DFT results

Within r2SCAN, BaGa2GeS6 (space group P1) is found to have a lattice thermal conductivity along the a axis at 300 K from the Boltzmann transport equation with r2SCAN of 0.94 W/m-K, a lattice thermal conductivity along the b axis at 300 K (BTE, r2SCAN) of 0.94 W/m-K, a c-axis lattice thermal conductivity at 300 K from the Boltzmann transport equation with r2SCAN of 0.90 W/m-K, a MFP below which phonons contribute 50% of κ_lat at 300 K (r²SCAN, BTE) of 17.1 nm, a κL (avg., isotopically pure, 300 K, r2SCAN-BTE) of 0.95 W/m-K and a four-phonon contribution to the total scattering rate of heat-carrying phonons at 300 K (BTE, r2SCAN) of 14.3 %. Experiment gives BaGa2GeS6 (R3) a thermal conductivity of 0.91 W/(m K) (in the basal plane, 298 K) and a thermal conductivity of 1.1 W/(m K) (along c, 298 K). Lu2WO6 (space group P42/mnm) was studied in r2SCAN, where its lattice thermal conductivity along the a axis at 300 K from the Boltzmann transport equation with r2SCAN equals 10.72 W/m-K, its lattice thermal conductivity along the b axis at 300 K (BTE, r2SCAN) equals 10.72 W/m-K, its c-axis lattice thermal conductivity at 300 K from the Boltzmann transport equation with r2SCAN equals 11.82 W/m-K, its MFP below which phonons contribute 50% of κ_lat at 300 K (r²SCAN, BTE) equals 42.0 nm, its κL (avg., isotopically pure, 300 K, r2SCAN-BTE) equals 11.16 W/m-K and its four-phonon contribution to the total scattering rate of heat-carrying phonons at 300 K (BTE, r2SCAN) equals 7.5 %. Within r2SCAN, hexagonal InGaO3 (space group P6_3/mmc) is found to have a lattice thermal conductivity along the a axis at 300 K from the Boltzmann transport equation with r2SCAN of 23.97 W/m-K, a lattice thermal conductivity along the b axis at 300 K (BTE, r2SCAN) of 23.97 W/m-K, a c-axis lattice thermal conductivity at 300 K from the Boltzmann transport equation with r2SCAN of 22.07 W/m-K, a MFP below which phonons contribute 50% of κ_lat at 300 K (r²SCAN, BTE) of 107.4 nm, a κL (avg., isotopically pure, 300 K, r2SCAN-BTE) of 23.44 W/m-K and a four-phonon contribution to the total scattering rate of heat-carrying phonons at 300 K (BTE, r2SCAN) of 3.6 %. Within r2SCAN, Al2GeTe (space group I-42d) is found to have a lattice thermal conductivity along the a axis at 300 K from the Boltzmann transport equation with r2SCAN of 22.80 W/m-K, a lattice thermal conductivity along the b axis at 300 K (BTE, r2SCAN) of 22.80 W/m-K, a c-axis lattice thermal conductivity at 300 K from the Boltzmann transport equation with r2SCAN of 21.46 W/m-K, a MFP below which phonons contribute 50% of κ_lat at 300 K (r²SCAN, BTE) of 362.3 nm, a κL (avg., isotopically pure, 300 K, r2SCAN-BTE) of 23.59 W/m-K and a four-phonon contribution to the total scattering rate of heat-carrying phonons at 300 K (BTE, r2SCAN) of 9.0 %. strontium magnesium hydride (SrMgH4) (space group Cmc2_1) was studied in r2SCAN, where its lattice thermal conductivity along the a axis at 300 K from the Boltzmann transport equation with r2SCAN equals 5.32 W/m-K, its lattice thermal conductivity along the b axis at 300 K (BTE, r2SCAN) equals 1.92 W/m-K, its c-axis lattice thermal conductivity at 300 K from the Boltzmann transport equation with r2SCAN equals 2.84 W/m-K, its MFP below which phonons contribute 50% of κ_lat at 300 K (r²SCAN, BTE) equals 26.5 nm, its κL (avg., isotopically pure, 300 K, r2SCAN-BTE) equals 3.43 W/m-K and its four-phonon contribution to the total scattering rate of heat-carrying phonons at 300 K (BTE, r2SCAN) equals 19.0 %. Within r2SCAN, SrSiO3 (space group P-1) is found to have a lattice thermal conductivity along the a axis at 300 K from the Boltzmann transport equation with r2SCAN of 2.24 W/m-K, a lattice thermal conductivity along the b axis at 300 K (BTE, r2SCAN) of 2.40 W/m-K, a c-axis lattice thermal conductivity at 300 K from the Boltzmann transport equation with r2SCAN of 2.28 W/m-K, a MFP below which phonons contribute 50% of κ_lat at 300 K (r²SCAN, BTE) of 31.2 nm, a κL (avg., isotopically pure, 300 K, r2SCAN-BTE) of 2.44 W/m-K and a four-phonon contribution to the total scattering rate of heat-carrying phonons at 300 K (BTE, r2SCAN) of 6.2 %. Within r2SCAN, lanthanum tin selenide (La2SnSe) (space group I4_1/amd) (remark: without scattering by electrons; metallic, and in good metals electrons carry most of the heat; the lattice part leaves out scattering by electrons, so may be too high) is found to have a lattice thermal conductivity along the a axis at 300 K from the Boltzmann transport equation with r2SCAN of 10.72 W/m-K, a lattice thermal conductivity along the b axis at 300 K (BTE, r2SCAN) of 10.72 W/m-K, a c-axis lattice thermal conductivity at 300 K from the Boltzmann transport equation with r2SCAN of 8.33 W/m-K, a κL (avg., isotopically pure, 300 K, r2SCAN-BTE) of 10.15 W/m-K and a LTC in the direction of easiest heat flow at 300 K from the phonon Boltzmann equation at the r2SCAN level of 10.72 W/m-K.